First-principles data

Within r²SCAN+rVV10, PbHgBr$_2$ [R$\bar{3}$m] is found to have a mean atomic volume of 36.6 Å³ per atom.
Ca₂ScAlS₅ [No. 36] was studied in r2SCAN meta-GGA, where its mean atomic volume equals 21.1 Å³ per atom.
Within DFT (PBEsol), ZrPtNi3Pd [R3m] is found to have a mean atomic volume of 13.4 Å³ per atom.
Within r2SCAN meta-GGA, type-II clathrate Na$_3$Si$_{17}$ is found to have a mean atomic volume of 19.9 Å³ per atom.
Zr$_2$MoRu$_5$B$_2$ [P4/mbm] was studied in r2SCAN meta-GGA, where its mean atomic volume equals 13.6 Å³ per atom.
Cs2Na2STe [P4mm] was studied in r2SCAN meta-GGA, where its mean atomic volume equals 35.3 Å³ per atom.
Within PET-OMat-S (machine-learned potential), InBi (indium bismuthide) [P4/nmm] is found to have a mean atomic volume of 31.4 Å³ per atom. As measured, InBi (P4/nmm) has a volume of 29.88 Å³/atom (diffraction).
BaNi$_6$B$_4$ [P$\bar{3}$m1] was studied in r2SCAN meta-GGA, where its mean atomic volume equals 12.3 Å³ per atom.